Experimental results

[measured] EuInCu5 (R-3m, hexagonal axes, Z = 6, 293 K, diffraction): unit cell volume = 686.5 Å³
[measured] Zr3AlC2 (312 MAX phase, P63/mmc, 12 atoms per cell, ceramic, XRD): unit cell volume = 192 Å³
[measured] ZnH14C6N2O4 (Pbcn, 108 atoms per cell, 295 K, diffraction): unit cell volume = 983.3 Å³
[measured] Sr (γ, bcc, Im-3m, 2 atoms per cell, high-temperature phase, stable above 813 K): unit cell volume = 114.1 Å³
[measured] CuFeO2 (delafossite, R-3m, hexagonal axes, Z = 3, powder, 298 K, XRD): unit cell volume = 136.3 Å³
[measured] KLiSO4 (H1_4, P63, Z = 2): unit cell volume = 197.2 Å³
[measured] Cu2H3ClO3 (P21/c, 36 atoms per cell, 294 K, diffraction): unit cell volume = 379 Å³
[measured] BaHo2ZnO5 (Pnma, 36 atoms per cell, diffraction): unit cell volume = 498.5 Å³
[measured] TiCoSb (half-Heusler, MgAgAs type, F-43m, Z = 4, ceramic, 300 K, X-ray powder diffraction with Ge standard): unit cell volume = 203.5 Å³
[measured] CrGeTe3 (R-3, hexagonal axes, 30 atoms per cell, powder X-ray diffraction): unit cell volume = 831.1 Å³
[measured] GdScGe (I4/mmm, Z = 4, powder X-ray diffraction): unit cell volume = 281.2 Å³
[measured] YBa2Cu3O6 (tetragonal, P4/mmm, Z = 1): unit cell volume = 175.6 Å³
[measured] ThOs4As12 (Im-3, Z = 2): unit cell volume = 618.1 Å³
[measured] HfGa (Pbcm, 24 atoms per cell, polycrystal, powder X-ray diffraction): unit cell volume = 439.5 Å³
[measured] CrCdO4 (Cmcm, 24 atoms per cell, diffraction): unit cell volume = 343 Å³
[measured] NH3 (cubic, molecular centres on fcc lattice, P213, Z = 4): unit cell volume = 136.6 Å³
[measured] BaSrFe4O8 (P-6m2, 14 atoms per cell, diffraction): unit cell volume = 208 Å³
[measured] V4Pb7O8F18 (P21/c, 74 atoms per cell, 100 K, diffraction): unit cell volume = 1026 Å³
[measured] Ag2SrGeS4 (tetragonal Ag2BaGeS4 type, I-42m, Z = 2, 300 K, single crystal XRD): unit cell volume = 357.1 Å³
[measured] NaIO4 (I41/a, Z = 4, diffraction): unit cell volume = 340.3 Å³
[measured] Cu3SbS4 (I-42m, 16 atoms per cell, polycrystal, XRD): unit cell volume = 312 Å³
[measured] TaSe2 (P63/mmc, Z = 2, diffraction): unit cell volume = 129.5 Å³
[measured] PoO2 (fluorite type, Fm-3m, 12 atoms per cell): unit cell volume = 179.1 Å³
[measured] TlNdTe2 (α-NaFeO2 type, R-3m, hexagonal axes, 12 atoms per cell): unit cell volume = 436.1 Å³